Simulation summary

NaCl-type lanthanum nitride was studied in DFT (r2SCAN), where its volume equals 18.7 Å^3/atom. In experiments on LaN (Fm-3m), the volume is 18.50 Å³/atom (diffraction).